Simulation summary

Task: estimate the HSEsol result for Ga5Al3As8 (space group P-4) (remark: without LO-TO splitting).
Answer: highest zone-center phonon 378 cm-1

Q: What does r2SCAN+U give for CeSiBO5 (space group P31) (remark: without LO-TO splitting)?
A: The highest zone-center phonon is 1142 cm-1.

Task: estimate the r2SCAN meta-GGA result for ordered AlP₀.₅As₀.₅ (space group Pmc2₁) (at p = 2 GPa) (remark: without LO-TO splitting).
Answer: highest zone-center phonon 440 cm-1

Q: What does DFT (PBEsol) give for MgYCu4 (space group F-43m) (remark: without LO-TO splitting)?
A: The highest zone-center phonon is 267 cm-1.

Task: estimate the MACE-MPA-0 (machine-learned potential) result for Y2CuAl3 (space group P3m1) (remark: without LO-TO splitting).
Answer: highest zone-center phonon 347 cm-1

Task: estimate the r2SCAN meta-GGA result for Zn3InGaO6 (space group R3m) (remark: without LO-TO splitting).
Answer: highest zone-center phonon 638 cm-1

Q: What does MACE-MPA-0+D3(BJ) (machine-learned potential) give for BaZn₂Pb₃S₆ (space group C2/m) (remark: without LO-TO splitting)?
A: The highest zone-center phonon is 301 cm-1.

Q: What does r2SCAN+D3(BJ) give for Sc₃SbSe₂Te₄ (space group R3m) (remark: without LO-TO splitting)?
A: The highest zone-center phonon is 262 cm-1.

Task: estimate the EAM (force field) result for NiAg7 (space group Fm-3m) (remark: without LO-TO splitting).
Answer: highest zone-center phonon 192 cm-1

Task: estimate the HSE12s result for Hf₂Ni (space group I4/mcm) (remark: without LO-TO splitting).
Answer: highest zone-center phonon 210 cm-1

Q: What does DFT (PBEsol) give for Zr₅Co (space group P4/mmm) (remark: without LO-TO splitting)?
A: The highest zone-center phonon is 208 cm-1.

Q: What does MACE-MPA-0 (machine-learned potential) give for AgIn₃N₂Se₂ (space group P4̄m2) (remark: without LO-TO splitting)?
A: The highest zone-center phonon is 469 cm-1.

Task: estimate the PET-OMat-S (machine-learned potential) result for ZnHg₃SeTe₃ (space group R3m) (remark: without LO-TO splitting).
Answer: highest zone-center phonon 170 cm-1

Q: What does DFT (PBEsol) give for Ga₆N₅P (space group P31m) (remark: without LO-TO splitting)?
A: The highest zone-center phonon is 645 cm-1.

Q: What does HISS give for KLi2F3 (space group Immm) (+0.8% biaxial strain in the (010) plane) (remark: without LO-TO splitting)?
A: The highest zone-center phonon is 470 cm-1.

Task: estimate the HSE06 hybrid DFT result for NaMgSbO₄ (space group I4̄) (at p = 20 GPa) (remark: without LO-TO splitting).
Answer: highest zone-center phonon 795 cm-1

Q: What does HSE06 hybrid DFT give for Rb2AgLuF6 (space group I4/m) (remark: without LO-TO splitting)?
A: The highest zone-center phonon is 493 cm-1.

Q: What does r2SCAN meta-GGA give for Cd₃ZnSeTe₃ (space group R3m) (biaxially strained by -1.5% in the (101̄0) plane) (remark: without LO-TO splitting)?
A: The highest zone-center phonon is 217 cm-1.

Task: estimate the r2SCAN meta-GGA result for IrPdCuAl (space group F4̄3m) (uniaxial [110] strain of +0.5%) (remark: without LO-TO splitting).
Answer: highest zone-center phonon 298 cm-1

Q: What does SevenNet-l3i5 (machine-learned potential) give for BaAgZnAs₂ (space group I4̄m2) (remark: without LO-TO splitting)?
A: The highest zone-center phonon is 173 cm-1.

Task: estimate the r2SCAN+U+rVV10 result for WO3N2H4 (space group P3221) (remark: has imaginary modes; without LO-TO splitting).
Answer: highest zone-center phonon 3378 cm-1

Task: estimate the r2SCAN+U result for SnVO₄ (space group Cmmm) (remark: without LO-TO splitting).
Answer: highest zone-center phonon 789 cm-1

Task: estimate the r2SCAN meta-GGA result for Sr₃PtGa₃Ge₂ (space group P6̄2m) (remark: without LO-TO splitting).
Answer: highest zone-center phonon 188 cm-1

Task: estimate the DFT (PBEsol) result for SrSi2-type BaSi₂ (+2% equibiaxial strain in (111), other strain components zero) (remark: without LO-TO splitting).
Answer: highest zone-center phonon 350 cm-1
When BaSi2 (orthorhombic, Pnma) is measured, the highest zone-centre phonon is 486 cm⁻¹ (film, Raman microscopy).